[r²SCAN] Ni2Mg (Fd-3m): average volume per atom = 12.8 Å^3/atom; vs measured: Ni2Mg (P63/mmc): volume 13.29 Å³/atom (diffraction)
[r²SCAN+rVV10] amorphous InGaZnO4 (remark: a learned potential made the glass): harmonic heat capacity at 500 K = 0.503 kJ/(kg K), harmonic heat capacity at 600 K = 0.518 kJ/(kg K)
[r²SCAN] SnIn4CuS8 (R3m): modulus of rigidity (G) = 24.9 GPa, modulus of elasticity = 67.0 GPa, Poisson's ratio = 0.34, density = 4.76 g cm⁻³, bulk modulus (K) = 71.5 GPa, universal elastic anisotropy index = 1.1
[r²SCAN with HSE06's shift] amorphous boron phosphorus zirconium lithium oxide (B0.51P0.21Zr0.18Li0.1O1.7) (remark: a learned potential made the glass): calculated optical gap E_opt from Tauc extrapolation = 6.042 eV, optical constant n at 633 nm = 1.651
[r²SCAN] Cs3Ag2ZnF9 (P4/mmm): plasma energy = 2.25 eV, rms band velocity at the Fermi level = 3.75 ×10⁵ m/s, ρλ = 38.5 ×10⁻¹⁶ Ω m², min. plasma freq. = 0.79 eV, maximum plasma energy ħω_p = 2.70 eV, ρ × λ (best axis) = 27.6 ×10⁻¹⁶ Ω m²
[r²SCAN] GeS2 (I-42d): ∂Eg/∂p = -109 meV/GPa, calculated V(dE_g/dV) = 2.40 eV, calculated slope of the minimum direct gap vs. ln(V/V0) = 0.03 eV, bulk modulus (K) = 22.0 GPa; vs measured: GeS2 (amorphous): bulk modulus 13.5 GPa
[HSE06 on a learned potential's paths] bismuthinite (Bi2S3) (Pnma), vacancy-mediated S self-diffusion, ion charge: -2, path: the easiest: migration barrier = 0.53 eV
[r²SCAN+rVV10] Cs2SrH4 (I4/mmm): absolute value of the nuclear quadrupole coupling constant of strontium = 1.72 MHz, max. NQR freq. (Sr) = 0.286 MHz
[r²SCAN] Be17Ti2 (P63/mmc): Ti 3d projected DOS at the Fermi level (states/eV per Ti atom) = 0.69
[r²SCAN+rVV10 with HSE06 band edges] BiIn2Se4 (P4/nnc), interstitial H: charge-state transition level (+/0) referenced to the VBM = 1.25 eV, charge-state transition level (+/0) under the CBM = 1.04 eV, charge-state transition level (0/-) referenced to the VBM = 1.70 eV, charge-state transition level (0/-) under the CBM = 0.60 eV
[r²SCAN+rVV10] PaK2I2Br4 (C2/m): Pa–Br nearest-neighbor distance = 2.79 Å, Pa–I nearest-neighbor distance = 3.04 Å, K–Br nearest-neighbor distance = 3.38 Å
[r²SCAN] amorphous hafnium lutetium aluminum oxide (Hf0.58Lu0.34Al0.08O1.79) (remark: a learned potential made the glass): static dielectric constant ε0 = 16.943
[r²SCAN] Cu5Pt6Si (Cmmm): unscreened free-electron (Drude) plasma energy = 5.85 eV, minimum unscreened plasma energy over polarizations = 5.21 eV, localised surface plasmon Q factor (−ε1/ε2) for 633 nm light = 0.23, percentage of solar radiation absorbed by an opaque slab = 35 %, fraction of daylight transmitted by a 10-nm-thick film = 24 %, spectral extent of optical hyperbolicity = 0.00 eV
[r²SCAN] Ta3MnRu2 (Cmmm): magnetic moment on the manganese atom = 1.23 μ_B
[HSE06 + spin-orbit coupling] MgC2S2O6F6 (R-3), conduction electrons: S (600 K, doping 1e+18 cm⁻³) = -589 uV/K, S (600 K, doping 1e+19 cm⁻³) = -392 uV/K, S (600 K, doping 1e+20 cm⁻³) = -200 uV/K, S (600 K, doping 1e+21 cm⁻³) = -60 uV/K
[r²SCAN] Al2C3N6 (R-3c): largest ωLO among the polar modes = 2310 cm⁻¹
[SevenNet-0 (machine-learned potential)] SnLi2Se3 (Imm2): average volume per atom = 26.1 Å^3/atom; vs measured: SnLi2Se3 (Cc): volume 25.08 Å³/atom (173 K, diffraction)
[r²SCAN] Rh3NdB2 (P6/mmm): density = 9.78 g cm⁻³, signed distance to the hull of all other phases (positive above) = 13 meV/atom, electronic density of states at the Fermi level N(EF) = 0.46 per eV per atom
[r²SCAN] NiTa4P (P4/mcc): DOS at EF = 0.65 per eV per atom
[r²SCAN with HSE06 band edges] La3BO3N2 (Pnma), H interstitial defect, at the chemical potential limit most favorable to the defect: E_form (EF at midgap) = 0.13 eV
[r²SCAN] YbTe3O8 (P-1): absolute local spin moment on Yb including SOC = 0.46 μ_B
[r²SCAN] CdLi2SiS2Te2 (C2): formation energy per atom = -0.87 eV/atom
[GGA-PBEsol] In4TlCl2Br3 (C2/m) (remark: doubtful): mean high-frequency relative permittivity = 6.537, long-wavelength refractive index n∞ averaged over polarisation directions = 2.557
[r²SCAN] Os4Gd3Ge13 (Pm-3n): formation energy per atom = -0.31 eV/atom